Computed values

A hydrogen-site vacancy (V_H) in C9H21P (space group P-1) (crystallographic site 2i, (x, y, z) = (0.21, 0.45, 0.49)) was studied in DD-RSH-CAM, where its (+1/0) defect level above the top of the valence band equals 1.83 eV, its (+1/0) defect level below the bottom of the conduction band equals 5.79 eV, its (0/−1) defect level above the top of the valence band equals 5.30 eV and its (0/−1) defect level below the bottom of the conduction band equals 2.32 eV. Mg8NiIr2 (space group C2/m) was studied in DFT-r2SCAN, where its reflectance at 450 nm equals 54 %, its reflectance at 550 nm equals 59 %, its reflectance at 633 nm equals 64 % and its reflectance at 650 nm equals 64 %. rhombohedral Cu9S5 was studied in r2SCAN+rVV10, where its net magnetic moment μ equals 0.00 Bohr magnetons per atom. Within DFT-HSE06, Mg2BeZn2Te5 (space group I-4m2) (uniaxially strained by -1.6% along [110]) (remark: doubtful: the result may have an error that comes from the set-up or the analysis) is found to have a σ (uniaxial, tension positive) of -0.166 GPa. BaCu2O3 (space group Cmmm) was studied in DFT-r2SCAN, where its elastic stiffness constant C44 equals 18.0 GPa, its elastic stiffness constant C55 equals 34.6 GPa and its elastic stiffness constant C66 equals 83.5 GPa. Y2MoNbSi2 (space group P-4m2) was studied in DFT-PBEsol (remark: doubtful: two programs disagree under PBEsol), where its electronic DOS in a window of about ±0.2 eV centered on the Fermi energy equals 0.735 states/eV per atom. Y3P2S (space group Immm) was studied in DFT-r2SCAN, where its volume-normalized absorption cross section of a small nanosphere in water (400–700 nm) equals 8.3 μm²/μm³ and its volume-normalized absorption cross section of a small nanosphere in water (700–1350 nm) equals 22 μm²/μm³. Sr3NiIrO6 (space group R-3c) was studied in r2SCAN+U, where its shear modulus μ equals 57.4 GPa, its Young's modulus E equals 149 GPa, its lateral contraction ratio ν equals 0.29, its calculated density equals 6.81 g/cm3, its hydrostatic bulk modulus equals 120 GPa and its A^U equals 0.20. Os substituting for Fe in Ta3W2Fe (space group P4/mmm) (1 in 4) was studied in PBEsol+DMFT, where its largest screened d-shell local moment in the paramagnetic phase equals 0.633 μB and its max. d-shell μ_inst equals 1.865 μB. ZnSiSnOx glass (Zn:Si:Sn = 57:22:21) was studied in DFT-r2SCAN (remark: a learned potential made the glass), where its εs equals 11.054. Within DFT-r2SCAN, PdHfF6 (space group R-3) is found to have a closest Hf–F contact distance of 2.00 angstrom and a closest Pd–F contact distance of 2.17 angstrom. Within r2SCAN+rVV10, CaGaN (space group P4/nmm) is found to have a net magnetic moment μ of 0.00 Bohr magnetons per atom. Experiment gives MgMoO4 (C2/m) a volume of 13.23 Å³/atom (293 K, diffraction). Within optB86b-vdW, wolframite-type MgMoO4 (space group P2/c) is found to have a V/N of 10.9 Å^3/atom. Sr2Eu2As2O (space group I4/mmm) was studied in DFT-HSE06, where its calculated minimum direct energy gap equals 0.64 eV. Within r2SCAN+U, IrVO5 (space group C2/c) is found to have a shear modulus μ of 47 GPa and a Young's modulus E of 114 GPa. Pt2MnIn (space group Pmmn) was studied in DFT-r2SCAN, where its E_f equals -0.62 eV per atom. YAuSb (space group P63/mmc) was studied in DFT-r2SCAN, where its Fermi-level density of states g(EF) in the presence of SOC equals 0.04 per eV per atom. In2AlAs3 (space group Pmn21) was studied in DFT-HSE06, where its calculated minimum direct energy gap equals 1.01 eV. Within r2SCAN+U, SrNiF6 (space group R-3) is found to have a shear modulus μ of 10.5 GPa, a Young's modulus E of 28.1 GPa, a lateral contraction ratio ν of 0.34, a calculated density of 4.03 g/cm3, a hydrostatic bulk modulus of 29.2 GPa and an A^U of 52. Interstitial arsenic (As_i) in α-arsenic telluride (at the allowed chemical potentials that minimize its formation energy) was studied in r2SCAN+rVV10 with HSE06 band edges (remark: further charges may be stable; From another starting structure this defect rearranged the whole cell, so a lower form exists, its energies are upper limits, and its levels may be wrong), where its energy of defect formation with the Fermi level at the gap centre equals 1.65 eV. Within DFT-r2SCAN, LuSc3C2F4 (space group Cm) (remark: doubtful: it relaxed to a cell whose proportions differ from the given one's by over 8%) is found to have a V/N of 12.6 Å^3/atom. Within HSE06 with spin–orbit coupling, BaIr2B2 (space group I4/mmm) is found to have an intrinsic σ/τ at 300 K of 210 ×10¹⁸ per Ω m s, an intrinsic σ/τ at 600 K of 210 ×10¹⁸ per Ω m s and an intrinsic σ/τ at 900 K of 210 ×10¹⁸ per Ω m s. Within DFT-HSE06, O vacancy in BiAsO4 (space group P21/c) (site 4e at 0.36 0.6 0.03) is found to have a (+2/0) defect level above the top of the valence band of 2.32 eV, a (+2/0) defect level below the bottom of the conduction band of 2.50 eV, a (0/−2) defect level above the top of the valence band of 3.44 eV and a (0/−2) defect level below the bottom of the conduction band of 1.38 eV. Within DFT-r2SCAN, GdMnB4 (space group Pbam) is found to have an elastic stiffness constant C44 of 182 GPa, an elastic stiffness constant C55 of 186 GPa and an elastic stiffness constant C66 of 217 GPa.